Simulation summary

Q: What does r2SCAN give for alpha′-Ga2S3 in Cc?
A: The modulus of rigidity (G) is 26.6 GPa, the Young's modulus E is 64.6 GPa, the Poisson ratio is 0.21, the density ρ is 3.56 g cm⁻³, the bulk modulus under hydrostatic loading is 36.2 GPa and the elastic anisotropy index Aᵁ is 0.39.
Experiment gives it a density of 3.7 g/cm³ (monoclinic, 298 K) and a bulk modulus of 47 GPa (powder, high-pressure X-ray diffraction).

Task: estimate the r2SCAN+U result for Na2Ni5O10 in C2/m.
Answer: modulus of rigidity (G) 39 GPa and Young's modulus E 101 GPa

Q: What does r2SCAN give for Li8Bi2Te in I4/mmm?
A: The modulus of rigidity (G) is 23 GPa and the Young's modulus E is 54 GPa.

Task: estimate the PBEsol result for TiNiSb2 in P-3m1.
Answer: modulus of rigidity (G) 54 GPa and Young's modulus E 140 GPa

Q: What does r2SCAN+U give for Ni2GaSbO6 in R3?
A: The modulus of rigidity (G) is 95 GPa and the Young's modulus E is 246 GPa.

Task: estimate the r2SCAN+rVV10 result for ordered Ge0.4375Si0.5625 in P1.
Answer: modulus of rigidity (G) 64 GPa and Young's modulus E 154 GPa

Q: What does r2SCAN give for YScRuAg in P4mm?
A: The modulus of rigidity (G) is 39.6 GPa, the Young's modulus E is 104 GPa, the Poisson ratio is 0.32, the density ρ is 7.15 g cm⁻³, the bulk modulus under hydrostatic loading is 94.0 GPa and the elastic anisotropy index Aᵁ is 0.38.

Q: What does r2SCAN give for Ca3RuO6 in R-3?
A: The modulus of rigidity (G) is 45 GPa and the Young's modulus E is 118 GPa.